Table 9. Electron affinity of some elements
Element	EA (eV)
Xe	unbound
Hf	0.18
Mn	unbound
Cl	3.61